[r2SCAN] trigonal La2Y7 (space group #162): average volume per atom = 34.6 Å^3/atom
[r2SCAN] rhombohedral SrMn4S8 (space group #166): average volume per atom = 22.7 Å^3/atom
[r2SCAN] monoclinic K4In3AlP4 (space group #6): average volume per atom = 28.2 Å^3/atom
[HSE06] cubic Li3Ga (space group #225), -3.6% biaxial strain parallel to (110): average volume per atom = 15.1 Å^3/atom
[PBEsol] trigonal rubidium indium molybdate (space group #164): average volume per atom = 18.8 Å^3/atom; vs lab value: volume 18.62 Å³/atom (diffraction)
[r2SCAN] orthorhombic Nb2Ru5Ni (space group #47): average volume per atom = 14.1 Å^3/atom
[r2SCAN] monoclinic Hf6Ta2Si2GeC (space group #5): average volume per atom = 17.0 Å^3/atom
[PET-OMat-S (machine-learned potential)] cubic TiCoPtAl (space group #216), uniaxial [001] strain of +2.4%: average volume per atom = 14.2 Å^3/atom
[PET-MAD-S 1.6+D3(BJ) (machine-learned potential)] triclinic SAt (space group #2): average volume per atom = 37.4 Å^3/atom
[PBEsol] hexagonal Zr4O2SbS (space group #187): average volume per atom = 15.7 Å^3/atom
[r2SCAN] Zr5Co2Ge (space group I4/mcm): average volume per atom = 18.7 Å^3/atom
[r2SCAN+U] Ra2MnB6O12 (space group R-3): average volume per atom = 12.2 Å^3/atom
[SevenNet-l3i5 (machine-learned potential)] orthorhombic BaCuSb (space group #63): average volume per atom = 29.6 Å^3/atom
[r2SCAN] rhombohedral TiSn(BO3)2 (space group #148): average volume per atom = 11.1 Å^3/atom
[r2SCAN+U] CuMgFeO3 (space group Cm): average volume per atom = 10.8 Å^3/atom
[SG4] orthorhombic K2InGaH4 (space group #38): average volume per atom = 19.5 Å^3/atom